Within r²SCAN, Ca4MgAu(100) (F-43m, cubic) (terminated by 2 Au, with 2 Ca beneath) is found to have an electron work function of 2.98 eV.
Within r²SCAN, a neutral Cd-on-Te antisite (site 3 of 3) in Cd4SeTe3 (Pc) (32-atom cell, from the pure elements) (remark: doubtful: it includes the strain energy of another functional's geometry) is found to have a defect formation energy of 2.92 eV.
A neutral vacancy on the H sublattice in KGaH2 (Cmcm, orthorhombic) (in the hydrogen-rich limit) was studied in r²SCAN, where its defect formation energy equals 1.01 eV.
Pb4SnS4Te (R3m, rhombohedral) was studied in GGA-PBEsol, where its atomic volume equals 26.7 Å^3/atom.
CoPaF6 (R-3, rhombohedral) was studied in r2SCAN+U, where its energy distance to the opposite-spin VBM equals 2.85 eV.
Within HSE, AgInW2O8(110) (P2/c, monoclinic) (O-terminated, with O, WO, In and O beneath, from the bulk band edges) is found to have a conduction band minimum below the vacuum level of 4.48 eV.
Within r2SCAN shifted to the HSE06 gap, Ag3RuBr2F6 (C2/m, monoclinic) is found to have a n(0) of 2.37, a high-frequency dielectric constant ε∞ of 5.61, a n(589 nm) of 1.80, a Δn (long-wavelength limit) of 0.422, a 589 nm birefringence of 0.574 and a threshold energy for direct absorption of 1 per micrometer of 1.04 eV.
Within HSE06 + SOC, AuIrSe2 (R-3m, rhombohedral) is found to have an intrinsic S at T = 900 K (DOS scattering model) of -619 μV K⁻¹.
Nd2FeCoO6 (P4/mmm, tetragonal) (pressurized to 15 GPa) was studied in revTPSS (remark: doubtful: the cells may be in different spin or electronic states, so their differences needn't come from the stated change), where its N(E) within ~0.2 eV of EF equals 0.515 states/eV per atom, its spin polarization near EF equals -11.50 % and its largest on-site spin moment equals 2.830 μ_B.
C8H20AuClN4O2 (C2/c, monoclinic) was studied in r2SCAN+rVV10, where its electron density-of-states effective mass equals 5.0 m_e, its conduction band effective density of states Nc at room temperature equals 2.8e+20 cm^-3, its energy separation to the next conduction band equals 0.00 eV, its mh* equals 8.8 m_e, its density of states effective mass of holes equals 10 m_e and its effective valence band density of states (300 K) equals 8.1e+20 cm^-3.
Within HSE06 + SOC, n-type carriers in Na2TiGeO5 (P4/nmm, tetragonal) is found to have a maximum PF/τ at room temperature of 14 ×10¹⁰ W/(m K² s), a maximum PF/τ at 600 K of 19 ×10¹⁰ W/(m K² s) and a maximum PF/τ at 900 K of 19 ×10¹⁰ W/(m K² s).
Within r2SCAN+U, Co2O3 (Pbcn) is found to have a valence-band separation Ev1 − Ev2 of 0.00 eV.
SrPt2CuSi2 (P-3m1, trigonal) was studied in r²SCAN, where its absolute value of eQV_zz/h at the copper nucleus equals 11.3 MHz, its position of the highest-frequency peak in the copper NQR spectrum equals 5.67 MHz, its principal component of the electric field gradient at the silicon site equals 2.93 ×10²¹ V/m² and its Si-site field-gradient asymmetry parameter equals 0.00.
TaN (I41md) was studied in r²SCAN, where its second-order elastic constant C11 equals 782 GPa, its second-order elastic constant C12 equals 166 GPa, its second-order elastic constant C13 equals 157 GPa, its second-order elastic constant C33 equals 709 GPa, its second-order elastic constant C44 equals 248 GPa and its second-order elastic constant C66 equals 262 GPa.
Ga (Pa-3, cubic) was studied in HSE, where its calculated band gap equals 0.00 eV. In the lab, Ga (Cmce) shows a band gap of 0 eV (a metal, no gap).
1T-SnS2 was studied in HSE, where its high-frequency dielectric constant ε∞ equals 6.45, its refractive index equals 2.54, its optical birefringence equals 0.491, its normal-incidence reflectance below the band gap equals 0.189 and its αel equals 10.7 Å³ per formula unit. As measured, it has an electronic permittivity of 7.6 (in the basal plane, infrared reflectivity), a refractive index of 2.85 (at 589 nm, middle principal value) and a size of the birefringence of 0.69 (CdI2 type, single crystal, at 690 nm).